Simulation summary

Bi2SO5 in P1 (at 7.5 GPa) was studied in HSE06 hybrid DFT, where its volume equals 13 Å³/atom. Within r2SCAN+rVV10 shifted to the HSE06 gap, ZnGa2Br8 in C2/m is found to have a n(0) of 1.91, an electronic dielectric constant of 3.65, a RI at 589 nm of 1.96, a birefringence in the long-wavelength limit of 0.082, an optical anisotropy Δn (589 nm) of 0.091 and a constringence of 26. Within derived from the RPA on the spins' coupling (on r2SCAN+U's orbitals), MoPO₄ in No. 2 is found to have a RPA energy of the ferromagnetic state relative to the most stable antiparallel order of 188 meV per magnetic atom. Within r2SCAN meta-GGA, La₂MoN₄ (lanthanum molybdenum nitride) in No. 14 is found to have an electric field gradient V_zz at Mo of -5.53 ×10²¹ V/m², a η of the EFG at Mo of 0.79, a modulus of the molybdenum nuclear quadrupole coupling e²Qq/h of 2.94 MHz and a highest Mo NQR frequency of 0.805 MHz. Experiment gives UMn4Al8 (I4/mmm) a density of 5.6 g/cm³ (ThMn12 type, X-ray density). the U-Mn-Al compound UMn₄Al₈ in No. 139 was studied in r2SCAN meta-GGA, where its density equals 5.52 g/cm^3, its decomposition energy (negative if stable) equals -7 meV per atom, its cohesive energy E_c equals 3.93 eV/atom and its electronic DOS g(E_F) equals 0.44 per eV per atom. Within r2SCAN meta-GGA, V4Cr3Ru2 in P-3m1 is found to have a maximum spin moment within an atomic sphere of 2.23 μB. Nb₃Te₂ (niobium telluride) in No. 11 was studied in r2SCAN meta-GGA, where its absorptive part of the interband relative permittivity at 0.5 eV equals 41, its absorptive part of the interband relative permittivity at 0.75 eV equals 33, its absorptive part of the interband relative permittivity at 1 eV equals 33, its absorptive part of the interband relative permittivity at 1.25 eV equals 26, its absorptive part of the interband relative permittivity at 1.5 eV equals 21 and its absorptive part of the interband relative permittivity at 2 eV equals 20. WSn₄C₅ (tungsten tin carbide) in No. 156 was studied in DFT-LDA, where its theoretical E_g equals 0.0 eV. TlAgMnSnI₆ in No. 146 was studied in MS2, where its magnetization M equals 0.5 Bohr magnetons per atom. Within r2SCAN meta-GGA, the Ba-Mg-Pd-Ga compound BaMg₂PdGa in No. 123 is found to have an E_form of -0.4 eV/atom. Within r2SCAN meta-GGA, the Th-Au compound ThAu in No. 63 is found to have an absorptive part of the interband relative permittivity at 0.5 eV of 61, an absorptive part of the interband relative permittivity at 0.75 eV of 53, an absorptive part of the interband relative permittivity at 1 eV of 41, an absorptive part of the interband relative permittivity at 1.25 eV of 29, an absorptive part of the interband relative permittivity at 1.5 eV of 27 and an absorptive part of the interband relative permittivity at 2 eV of 19. CaAuZnGe₂ (calcium gold zinc germanide) in No. 119 was studied in r2SCAN meta-GGA, where its 5d orbital population per Au atom (occupied states) equals 9.7, its band center ε_5d − E_F of occupied Au states equals -5.43 eV, its 3d orbital population per Zn atom (occupied states) equals 10, its band center ε_3d − E_F of occupied Zn states equals -7.94 eV, its 4s orbital population per Ge atom (occupied states) equals 1.6 and its band center ε_4s − E_F of occupied Ge states equals -9.21 eV. Within r2SCAN+rVV10 shifted to the HSE06 gap, Cs2NbBr4F2 in C2/m is found to have a n(0) of 1.75, an electronic dielectric constant of 3.08, a RI at 589 nm of 1.79, a birefringence in the long-wavelength limit of 0.120, an optical anisotropy Δn (589 nm) of 0.145 and a direct absorption onset at α = 1 μm⁻¹ of 3.08 eV. Within r2SCAN-L, the Ti-Ta-Al compound Ti₃TaAl₄ in No. 123 is found to have an electronic density of states near the Fermi level (within about 0.4 eV) of 0.759 states/eV per atom. SrSi₆N₈ in No. 44 was studied in r2SCAN meta-GGA, where its largest component of the Pockels tensor equals 1.06 pm/V, its maximum electro-optic figure of merit n³r equals 9.35 pm/V and its maximum n³r/ε with ε along the applied field equals 0.74 pm/V. Sn₄S₄SeTe₃ in No. 156 was studied in DFT-LDA, where its electronic density of states near the Fermi level (within about 0.4 eV) equals 0.307 states/eV per atom. ScTa4Fe5 in P4/mmm was studied in r2SCAN meta-GGA, where its electronic density of states near the Fermi level (within about 0.2 eV) equals 0.606 states/eV per atom, its near-E_F spin polarization equals 54.28 % and its maximum site-projected spin moment equals 1.555 μB. In₂CrF₈ (indium chromium fluoride) in No. 12 was studied in r2SCAN+U and HSE06, where its frequency ω of the strongest infrared-active mode equals 589 1/cm, its integrated molar absorption coefficient of the strongest IR band equals 553 km/mol, its total infrared absorption intensity equals 2646 km/mol and its highest LO frequency of the IR-active modes equals 675 1/cm. Within r2SCAN+rVV10, Tl₂HfI₂Br₄ in No. 12 is found to have a ΔE_hull of 9 meV per atom, a cohesive energy E_c of 3.46 eV/atom, a density of 6.26 g/cm^3 and an E_form (SOC) of -1.163 eV/atom. Within r2SCAN+DMFT at 600 K with a fixed double counting, the Li-Pd-Ga compound Li₃Pd₂Ga₄ in No. 164 is found to have a magnetic-ion contribution to the states at the poorer edge of the DMFT gap (0 if there is no gap or a wide band sets it) of 0.00 %. Within r2SCAN meta-GGA, GaNpO₄(OH)₂ in No. 2 is found to have an average Bader volume per Ga atom of 7.0 Å^3, an average Bader volume per Np atom of 13.5 Å^3, an average Bader volume per O atom of 13.5 Å^3 and an average Bader volume per H atom of 2.2 Å^3. the Ta-Rh-Pt compound Ta₆RhPt₅ in No. 71 was studied in r2SCAN meta-GGA, where its theoretical E_g equals 0.0 eV. Al (111) bonded to Zr-terminated ZrB₂ (0001) was studied in r2SCAN+rVV10, where its reversible work per unit area to separate the interface into two free surfaces equals 3.61 J/m^2, its effective work of adhesion min(W_sep, 2γ_metal) equals 2.06 J/m^2, its equilibrium wetting angle θ_eq equals 0 degrees and its equilibrium interfacial distance d_0 equals 2.40 angstrom. Within r2SCAN meta-GGA, ScNi₄As₂ (scandium nickel arsenide) in No. 136 is found to have a modulus of elasticity in shear of 66 GPa and a tensile modulus of 174 GPa. HfZrCo2 in Fm-3m was studied in r2SCAN meta-GGA, where its 5d orbital population per Hf atom (occupied states) equals 3.1, its band center ε_5d − E_F of occupied Hf states equals -2.51 eV, its 4d orbital population per Zr atom (occupied states) equals 3.2, its band center ε_4d − E_F of occupied Zr states equals -2.53 eV, its 3d orbital population per Co atom (occupied states) equals 7.7 and its band center ε_3d − E_F of occupied Co states equals -2.49 eV. Within r2SCAN+rVV10, GeI2 on BiTeI is found to have a binding energy between the layers of 10.0 meV/Å^2, an interlayer distance d of 3.73 angstrom and a potential step due to the interface dipole of -0.0293 eV. Within r2SCAN meta-GGA, TiRhSn in Cm (remark: signs depend on the cell's orientation) is found to have a piezo coefficient d31 of 2.6 pC/N, a piezo coefficient d32 of 3.6 pC/N, a piezo coefficient d33 of -4.2 pC/N and a piezo coefficient d35 of -4.1 pC/N. Sr₅Ca₃Mn₇FeO₂₄ in No. 8 was studied in r2SCAN+U, where its saturation magnetic polarisation J_s equals 0.19 T and its P(E_F) equals 52 %. NaLiPaTe3 in Cmcm was studied in r2SCAN+rVV10, where its magnetization M equals 0.0 Bohr magnetons per atom. A neutral Y antisite on the Li site (site 1 of 2) in Li₂LaYTe₄ (lithium lanthanum yttrium telluride) in No. 10 (simulation box of 32 atoms) was studied in HSE06 hybrid DFT, where its theoretical width of the largest electronic gap close to E_F equals 1.279 eV and its theoretical energy gap between occupied and unoccupied states equals 0.000 eV. amorphous Nb₀.₄₈Hf₀.₂₆Y₀.₂Zr₀.₀₆O₂.₁₄ was studied in r2SCAN+rVV10 (remark: a learned potential made the glass), where its electronic dielectric constant ε_el equals 4.49 and its static relative permittivity equals 22.7. Within a hybrid's calculation of manganese's light (HSE06 ΔSCF on r2SCAN+U's structure, scaled to measurement), CdC4HO4N3·2H2O in P21/c is found to have an emission energy E_em of Mn²⁺ of 1.72 eV.